Calculated properties

Crystal  Symmetry  Case  Method  Volume [Å³ per atom]  experiment
CdZn₂SeTe₂  #119  -  HSE06  28.9  -
Be₃ZnSeTe₃  #6  under biaxial strain of +2% in the (100) plane  r2SCAN  23.4  -
Ti₇W₅  #65  under biaxial strain of -1.5% in the (001) plane  PET-MAD-S 1.6 (machine-learned potential)  16.3  -
InSnI3  C2/m  -  PBEsol  39.0  -
FeVO4  Cmcm  -  HSE06  11.9  volume 11.86 Å³/atom (diffraction)
L12 Pt3Pb  Pm-3m  -  r2SCAN  17.1  volume 16.71 Å³/atom (diffraction)
ZnAl₂Se₃Te  #1  -  LDA  24.5  -
La2GaTe  P4/mmm  -  HSE06  32.6  -
Cs₃Ag  #193  -  r2SCAN  87.4  -
C28H10F8Te4  P21/c  -  r2SCAN+D3(BJ)+SOC  12.4  -
ScMn₂B₄  #71  -  r2SCAN  9.2  -
C₁₂H₂₂ClNO₄  #4  -  r2SCAN+rVV10  8.1  -
Ce2CO  I41/amd  -  r2SCAN  16.9  -
CuNCO  Cmcm  -  rVV10  13.3  -
LiBiIn2O6  R3  -  r2SCAN  12.6  -
Ba3Au2Zn2As4  P-3m1  +3% uniaxial strain along [1-100]  BEEF-vdW  27.9  -
K₃InPu₂O₉  #164  -  r2SCAN  14.8  -
CoScCl₆  #5  -  r2SCAN+U+rVV10  22.9  -
TiNb₂Pd  #216  -  r2SCAN  16.6  -
C₂₃H₂₅NO₄  #2  at 2 GPa  HSE06+D3  8.3  C23H25NO4 (P-1) at ambient pressure: volume 9.66 Å³/atom (173 K, diffraction)
tetragonal SrBi₂Ta₂O₉  -  -  r2SCANh  13.3  volume 13.85 Å³/atom (diffraction)
orthorhombic SiS2  Ibam  -1.5% uniaxial strain along [010]  r2SCAN+D3(BJ)  24.1  unstrained SiS2 (Ibam): volume 24.65 Å³/atom (diffraction)
Ra2ZrS4  I4/mmm  -  r2SCAN  29.2  -
MgZn₆S₆Se  #160  under biaxial strain of +2% in the (0001) plane  PET-OMat-S+D3(BJ) (machine-learned potential)  20.8  -